First-principles data

Crystal; Space group; observed; Functional; Remark; Bulk-to-shear modulus ratio; Longitudinal sound velocity [km s⁻¹]; Transverse wave speed cT [km s⁻¹]; Average sound velocity [km s⁻¹]; ΘD [K]; Minimum lattice thermal conductivity [W m⁻¹ K⁻¹]
Cu3Ag2Au3; Immm; -; r2SCAN; metallic, and in good metals electrons carry most of the heat; 4.36; 3.66; 1.53; 1.73; 208; 0.61
BaBi2B4O10; P21/c; -; r2SCAN; -; 1.75; 4.82; 2.74; 3.05; 400; 1.1
FeGa3; P42/mnm; Debye temperature 382 K (single crystal, calorimetric, T^3 term of heat capacity below 3 K); r2SCAN; -; 1.57; 5.55; 3.26; 3.61; 431; 1.1
Rb3FeS3; P21/c; -; r2SCAN+rVV10; -; 2.22; 3.21; 1.70; 1.90; 183; 0.38
YRh2Zn2; P4/mbm; -; r2SCAN; metallic, and in good metals electrons carry most of the heat; 2.50; 4.95; 2.53; 2.83; 335; 0.88
scheelite-type CaMoO4; I41/a; longitudinal speed of sound 5.601 km/s (tetragonal, single crystal, 298 K, Hill average of single-crystal constants, adiabatic, ultrasonic pulse), transverse speed of sound 3.06 km/s (293 K, Hill average from single-crystal elastic constants), Debye temperature 432.8 K (298 K, from elastic constants, Hill average from single-crystal elastic constants, ultrasonic pulse); r2SCAN; -; 2.08; 5.70; 3.09; 3.45; 437; 1.2
Y8SiSe3S3; R-3m; -; r2SCAN; metallic, and in good metals electrons carry most of the heat; 1.62; 5.35; 3.11; 3.45; 356; 0.77
AgZr3S6; R-3; -; r2SCAN; metallic, and in good metals electrons carry most of the heat; 2.01; 4.34; 2.37; 2.65; 280; 0.64